Calculated properties

Crystal  Space group  Theory  Cell volume per atom [Å3/atom]  lab value
brucite magnesium hydroxide  P-3m1, no. 164  vdW-DF-cx  8.0  volume = 8.20 Å³/atom (diffraction)